Calculated properties

Calculations on Tl2CaThTe4 (I-42m) with r2SCAN+rVV10 yield an enthalpy of formation of -0.96 eV/atom. With GGA-PBE, we obtain for ilmenite-type NiMnO₃ (R3̄) an enthalpy of formation of -1.34 eV/atom. Calculations on Fe₃VS₄ (Cc) with r2SCAN+rVV10 yield a volume of 14.9 A^3/atom. Calculations on Fe3CoAs2 (P-4m2) with r²SCAN yield a max. atomic moment of 3.05 μB, a μ_0M_s of 0.00 T, an absolute value of the spin polarization at EF of 0.0 % and a ferromagnetic stabilization energy relative to the lowest competing magnetic order of -11 meV per magnetic atom. Calculations on Re3S3I2Cl (P-1) with GGA-PBE yield a volume of 38.2 A^3/atom. Calculations on orthorhombic ruthenium ditelluride with GGA-PBEsol yield a Debye temperature (elastic) of 339.0 K. With r²SCAN, we obtain for Sc3C2Cl (P-3m1) a magnetic moment per atom of 0.00 μB/atom. Calculations on Rb₄NiO₃ (Cc) with r²SCAN yield a max. atomic moment of 1.40 μB, a μ_0M_s of 0.13 T and a ferromagnetic stabilization energy relative to the lowest competing magnetic order of 0.0 meV per magnetic atom. Calculations on VMnRhGa (I4̄m2) with r²SCAN yield a ρ of 8.42 g/cm^3, a cohesive energy Ec of 4.47 eV/atom and a DOS at EF of 0.66 per eV per atom. With r2SCAN+rVV10, from the optical spectrum, we obtain for YBCl (Cmcm) an intraband plasma energy ħω_p of 4.02 eV. Calculations on CoNbI6 (R3) with r2SCAN+U+rVV10 yield a ρ of 5.34 g/cm^3 and an energy relative to competing phases of 26 meV per atom. Calculations on Ba on Rb's site in Rb2PtH6 (Fm-3m) with the study of a defect in HSE06 (on r2SCAN's structures) yield a donor charge transition level below the conduction band edge in HSE06 of 0.47 eV and a deepest defect energy level above the VBM or below the CBM, whichever is closer (DFT-HSE06) of 0.47 eV. With an independent-particle absorption spectrum (r2SCAN+D4, shifted to HSE06's gap), we obtain for La₂SeS₂ (Pnma) (gap: HSE06, wavelength: 589, thickness: 500) a calculated energy of the absorption threshold above the fundamental gap of 0.84 eV, a variation of the optical absorption onset with polarisation of 0.39 eV, a linear absorption coefficient at a wavelength of 589 nm of 0.68 per μm, a maximum theoretical power conversion efficiency (PCE) of a solar absorber layer 500 nm thick of 12.5 %, a refractive index at a wavelength of 589 nm of 2.92 and a birefringence at 589 nm of 0.056. With r2SCAN+U, we obtain for Sr₃Co₂WO₉ (P1) a ρ of 6.66 g/cm^3. Calculations on NaTaO3 (R3c) with r²SCAN yield a static dielectric constant κ of 87.2. As measured, NaTaO3 (Pnma) has a static permittivity of 113.8 (polycrystal, microwave measurement at 3.52 GHz). With RPBE, we obtain for WMo (P2₁/m) a calculated band-gap energy of 0.00 eV. With MACE-MPA-0 (machine-learned potential), we obtain for YScIn₂N₄ (I4̄m2) a lowest optical phonon frequency at Γ (imaginary shown as negative) of 122.5 cm^-1. With r2SCAN with spin-orbit coupling, we obtain for Ga₉Sb₇H₂Te₂ (Amm2) a ΔE_valley (VBM, r2SCAN) of 0.000 meV. Calculations on κ-Ga2O3 (Pna21) with r²SCAN yield a high-frequency dielectric constant ε∞ of 3.89, a frequency of the softest optical mode at the Brillouin-zone center of 78 cm^-1, a top of the phonon spectrum at Γ with the LO–TO correction applied of 778 cm^-1 and a mean wavenumber of the polar vibrational modes of 144 cm^-1. In the lab, Ga2O3 (C2/m) shows an electronic permittivity of 3.61. Calculations on HfVNbN3 (I4mm) with r²SCAN yield an enthalpy of formation of -1.39 eV/atom. With r²SCAN, we obtain for antifluorite Be₂Si a magnetic moment per atom of 0.00 μB/atom. Calculations on LiTiRuO4 (Imm2) with r²SCAN yield a volume of 10.2 A^3/atom. Calculations on Nb₄CuGe (I422) with r²SCAN yield a ρ of 8.51 g/cm^3, a cohesive energy Ec of 5.83 eV/atom and a DOS at EF of 0.602 per eV per atom. With r2SCAN+rVV10, we obtain for mercury(I) oxide (C2/c) a ρ of 12.36 g/cm^3 and a cohesive energy Ec of 1.74 eV/atom.